First-principles data

At the r2SCAN meta-GGA level, Ca4Cu3Ge (space group Pmm2) shows a formation energy relative to the convex hull of 77 meV/atom, a cohesive energy (E_coh) of 3.25 eV/atom, an electronic DOS g(E_F) of 0.51 per eV per atom, an unrenormalized Sommerfeld coefficient γ_0 of 9.60 mJ/(mol K²) and a calculated density of 3.64 g/cm³.
At the r2SCAN meta-GGA level, YPdAs (space group P63/mmc) shows a formation energy relative to the convex hull of 21 meV/atom, a cohesive energy (E_coh) of 4.98 eV/atom, an electronic DOS g(E_F) of 0.26 per eV per atom, an unrenormalized Sommerfeld coefficient γ_0 of 1.83 mJ/(mol K²) and a calculated density of 7.46 g/cm³.
According to r2SCAN meta-GGA, Fe4ZrSc2Ge4 (space group Immm, No. 71) has a formation energy relative to the convex hull of 42 meV/atom, a cohesive energy (E_coh) of 4.84 eV/atom, an electronic DOS g(E_F) of 0.48 per eV per atom, an unrenormalized Sommerfeld coefficient γ_0 of 12.3 mJ/(mol K²) and a calculated density of 6.66 g/cm³.
At the r2SCAN meta-GGA level, Ga2Zn7Ag3 (space group P2/m, No. 10) shows a formation energy relative to the convex hull of 97 meV/atom, a cohesive energy (E_coh) of 1.99 eV/atom, an electronic DOS g(E_F) of 0.24 per eV per atom, an unrenormalized Sommerfeld coefficient γ_0 of 6.7 mJ/(mol K²) and a calculated density of 7.95 g/cm³.
According to r2SCAN meta-GGA, AlZn3La (space group Cmme, No. 67) has a formation energy relative to the convex hull of 1 meV/atom, a cohesive energy (E_coh) of 2.83 eV/atom, an electronic DOS g(E_F) of 0.47 per eV per atom, an unrenormalized Sommerfeld coefficient γ_0 of 5.55 mJ/(mol K²) and a calculated density of 6.14 g/cm³.
According to r2SCAN meta-GGA, Au8CaSb3 (space group P1, No. 1) has a formation energy relative to the convex hull of 98 meV/atom, a cohesive energy (E_coh) of 3.24 eV/atom, an electronic DOS g(E_F) of 0.36 per eV per atom, an unrenormalized Sommerfeld coefficient γ_0 of 10.2 mJ/(mol K²), a calculated density of 13.14 g/cm³ and a spin-orbit-corrected formation energy per atom of -0.147 eV/atom.
At the r2SCAN meta-GGA level, LaIr2GaSi (space group P4/nmm) shows a formation energy relative to the convex hull of 0.0 meV/atom, a cohesive energy (E_coh) of 6.15 eV/atom, an electronic DOS g(E_F) of 0.62 per eV per atom, an unrenormalized Sommerfeld coefficient γ_0 of 7.35 mJ/(mol K²), a calculated density of 11.38 g/cm³ and a spin-orbit-corrected formation energy per atom of -1.002 eV/atom.
At the r2SCAN meta-GGA level, GaNi2Ti2 (space group P4/mbm, No. 127) shows a formation energy relative to the convex hull of 7 meV/atom, a cohesive energy (E_coh) of 4.81 eV/atom, an electronic DOS g(E_F) of 0.52 per eV per atom, an unrenormalized Sommerfeld coefficient γ_0 of 6.10 mJ/(mol K²) and a calculated density of 6.88 g/cm³.
According to r2SCAN meta-GGA, CuNaRbF6 (space group Ima2, No. 46) has a formation energy relative to the convex hull of 56 meV/atom, a cohesive energy (E_coh) of 3.34 eV/atom, an electronic DOS g(E_F) of 0.66 per eV per atom, an unrenormalized Sommerfeld coefficient γ_0 of 13.95 mJ/(mol K²) and a calculated density of 3.57 g/cm³.
At the r2SCAN meta-GGA level, AlNi4Ca2Ge3 (space group P-4m2, No. 115) shows a formation energy relative to the convex hull of 50 meV/atom, a cohesive energy (E_coh) of 4.34 eV/atom, an electronic DOS g(E_F) of 0.61 per eV per atom, an unrenormalized Sommerfeld coefficient γ_0 of 14.4 mJ/(mol K²) and a calculated density of 5.77 g/cm³.
At the r²SCAN+rVV10 level, VCo2Te6 (space group C2/m, No. 12) shows a formation energy relative to the convex hull of 82 meV/atom, a cohesive energy (E_coh) of 3.55 eV/atom, an electronic DOS g(E_F) of 0.37 per eV per atom, an unrenormalized Sommerfeld coefficient γ_0 of 7.92 mJ/(mol K²), a calculated density of 7.09 g/cm³ and a spin-orbit-corrected formation energy per atom of -0.225 eV/atom.
According to r2SCAN meta-GGA, MnRuRh6 (space group P4/mmm) has a formation energy relative to the convex hull of 13 meV/atom, a cohesive energy (E_coh) of 5.38 eV/atom, an electronic DOS g(E_F) of 0.90 per eV per atom, an unrenormalized Sommerfeld coefficient γ_0 of 16.96 mJ/(mol K²) and a calculated density of 11.71 g/cm³.
According to r²SCAN+rVV10, Pu2YBr6 (space group C2/m, No. 12) has a formation energy relative to the convex hull of 43 meV/atom, a cohesive energy (E_coh) of 4.11 eV/atom, an electronic DOS g(E_F) of 0.53 per eV per atom, an unrenormalized Sommerfeld coefficient γ_0 of 11.34 mJ/(mol K²), a calculated density of 6.30 g/cm³ and a spin-orbit-corrected formation energy per atom of -1.767 eV/atom.
According to r2SCAN meta-GGA, Ni6ScSi6 (space group P6/mmm, No. 191) has a formation energy relative to the convex hull of 56 meV/atom, a cohesive energy (E_coh) of 5.16 eV/atom, an electronic DOS g(E_F) of 0.30 per eV per atom, an unrenormalized Sommerfeld coefficient γ_0 of 9.1 mJ/(mol K²) and a calculated density of 6.00 g/cm³.
At the r2SCAN meta-GGA level, ScAu (space group Pm-3m) shows a formation energy relative to the convex hull of 0.0 meV/atom, a cohesive energy (E_coh) of 4.58 eV/atom, an electronic DOS g(E_F) of 0.59 per eV per atom, an unrenormalized Sommerfeld coefficient γ_0 of 2.76 mJ/(mol K²), a calculated density of 10.37 g/cm³ and a spin-orbit-corrected formation energy per atom of -0.888 eV/atom. Measurements on it find a formation enthalpy of -152 kJ/mol.
According to r2SCAN meta-GGA, In2AgSr2 (space group Amm2, No. 38) has a formation energy relative to the convex hull of 49 meV/atom, a cohesive energy (E_coh) of 2.70 eV/atom, an electronic DOS g(E_F) of 0.45 per eV per atom, an unrenormalized Sommerfeld coefficient γ_0 of 5.25 mJ/(mol K²) and a calculated density of 5.64 g/cm³.
According to r2SCAN meta-GGA, Zr2NS (space group P63/mmc, No. 194) has a formation energy relative to the convex hull of 83 meV/atom, a cohesive energy (E_coh) of 6.60 eV/atom, an electronic DOS g(E_F) of 0.38 per eV per atom, an unrenormalized Sommerfeld coefficient γ_0 of 3.56 mJ/(mol K²) and a calculated density of 6.33 g/cm³.
According to r2SCAN meta-GGA, AgCuBa2 (space group Amm2, No. 38) has a formation energy relative to the convex hull of 48 meV/atom, a cohesive energy (E_coh) of 2.81 eV/atom, an electronic DOS g(E_F) of 0.75 per eV per atom, an unrenormalized Sommerfeld coefficient γ_0 of 7.04 mJ/(mol K²) and a calculated density of 5.34 g/cm³.
According to r2SCAN meta-GGA, Zn6AuPt2 (space group Immm, No. 71) has a formation energy relative to the convex hull of 90 meV/atom, a cohesive energy (E_coh) of 2.95 eV/atom, an electronic DOS g(E_F) of 0.28 per eV per atom, an unrenormalized Sommerfeld coefficient γ_0 of 6.03 mJ/(mol K²), a calculated density of 10.5 g/cm³ and a spin-orbit-corrected formation energy per atom of -0.313 eV/atom.
At the r²SCAN+U level, UBa6O8 (space group Fm-3m, No. 225) shows a formation energy relative to the convex hull of 17 meV/atom, an electronic DOS g(E_F) of 0.15 per eV per atom, an unrenormalized Sommerfeld coefficient γ_0 of 5.1 mJ/(mol K²), a calculated density of 6.02 g/cm³ and a density of states at the Fermi level with spin-orbit coupling of 0.15 per eV per atom.
At the r2SCAN meta-GGA level, Pt9PdMg2 (space group P4/mmm, No. 123) shows a formation energy relative to the convex hull of 0.0 meV/atom, a cohesive energy (E_coh) of 5.33 eV/atom, an electronic DOS g(E_F) of 0.82 per eV per atom, an unrenormalized Sommerfeld coefficient γ_0 of 23.0 mJ/(mol K²), a calculated density of 17.46 g/cm³ and a spin-orbit-corrected formation energy per atom of -0.423 eV/atom.
According to r2SCAN meta-GGA, ZnNi2P (space group Pnma, No. 62) has a formation energy relative to the convex hull of 30 meV/atom, a cohesive energy (E_coh) of 3.93 eV/atom, an electronic DOS g(E_F) of 0.26 per eV per atom, an unrenormalized Sommerfeld coefficient γ_0 of 2.44 mJ/(mol K²) and a calculated density of 7.44 g/cm³.
According to r2SCAN meta-GGA, Sc4AsS4 (space group I4/m, No. 87) has a formation energy relative to the convex hull of 73 meV/atom, a cohesive energy (E_coh) of 5.43 eV/atom, an electronic DOS g(E_F) of 0.28 per eV per atom, an unrenormalized Sommerfeld coefficient γ_0 of 5.94 mJ/(mol K²) and a calculated density of 3.49 g/cm³.
According to r2SCAN meta-GGA, Al3Ag5 (space group P1, No. 1) has a formation energy relative to the convex hull of 25 meV/atom, a cohesive energy (E_coh) of 3.17 eV/atom, an electronic DOS g(E_F) of 0.23 per eV per atom, an unrenormalized Sommerfeld coefficient γ_0 of 4.24 mJ/(mol K²) and a calculated density of 7.85 g/cm³.
According to r2SCAN meta-GGA, AgRhP2O8 (space group P-1, No. 2) has a formation energy relative to the convex hull of 25 meV/atom, a cohesive energy (E_coh) of 4.73 eV/atom, an electronic DOS g(E_F) of 0.23 per eV per atom, an unrenormalized Sommerfeld coefficient γ_0 of 6.5 mJ/(mol K²) and a calculated density of 4.60 g/cm³.
According to r2SCAN meta-GGA, AlCa4P (space group P2/c, No. 13) has a formation energy relative to the convex hull of 84 meV/atom, a cohesive energy (E_coh) of 3.14 eV/atom, an electronic DOS g(E_F) of 0.31 per eV per atom, an unrenormalized Sommerfeld coefficient γ_0 of 4.32 mJ/(mol K²) and a calculated density of 1.80 g/cm³.
According to r2SCAN meta-GGA, Au3PtCa2Ge4 (space group P-4m2, No. 115) has a formation energy relative to the convex hull of 69 meV/atom, a cohesive energy (E_coh) of 4.08 eV/atom, an electronic DOS g(E_F) of 0.43 per eV per atom, an unrenormalized Sommerfeld coefficient γ_0 of 10.1 mJ/(mol K²), a calculated density of 9.51 g/cm³ and a spin-orbit-corrected formation energy per atom of -0.528 eV/atom.
According to r2SCAN meta-GGA, Al3Au4Y (space group P4/mmm, No. 123) has a formation energy relative to the convex hull of 105 meV/atom, a cohesive energy (E_coh) of 4.12 eV/atom, an electronic DOS g(E_F) of 0.45 per eV per atom, an unrenormalized Sommerfeld coefficient γ_0 of 8.56 mJ/(mol K²), a calculated density of 10.34 g/cm³ and a spin-orbit-corrected formation energy per atom of -0.565 eV/atom.
According to r2SCAN meta-GGA, FeMnCaC2 (space group I-4m2, No. 119) has a formation energy relative to the convex hull of 148 meV/atom, a cohesive energy (E_coh) of 5.06 eV/atom, an electronic DOS g(E_F) of 0.44 per eV per atom, an unrenormalized Sommerfeld coefficient γ_0 of 5.20 mJ/(mol K²) and a calculated density of 4.83 g/cm³.
According to r2SCAN meta-GGA, Sn2ZnPtBa (space group P4/nmm, No. 129) has a formation energy relative to the convex hull of 0.0 meV/atom, a cohesive energy (E_coh) of 3.84 eV/atom, an electronic DOS g(E_F) of 0.37 per eV per atom, an unrenormalized Sommerfeld coefficient γ_0 of 4.40 mJ/(mol K²), a calculated density of 8.49 g/cm³ and a spin-orbit-corrected formation energy per atom of -0.690 eV/atom.
At the r2SCAN meta-GGA level, SnY2Si2 (space group P4/mbm, No. 127) shows a formation energy relative to the convex hull of 50 meV/atom, a cohesive energy (E_coh) of 4.87 eV/atom, an electronic DOS g(E_F) of 0.41 per eV per atom, an unrenormalized Sommerfeld coefficient γ_0 of 4.85 mJ/(mol K²), a calculated density of 5.26 g/cm³ and a spin-orbit-corrected formation energy per atom of -0.701 eV/atom.
According to r2SCAN meta-GGA, Sc2MgRh3 (space group P4/mmm) has a formation energy relative to the convex hull of 13 meV/atom, a cohesive energy (E_coh) of 5.27 eV/atom, an electronic DOS g(E_F) of 0.31 per eV per atom, an unrenormalized Sommerfeld coefficient γ_0 of 4.32 mJ/(mol K²) and a calculated density of 7.35 g/cm³.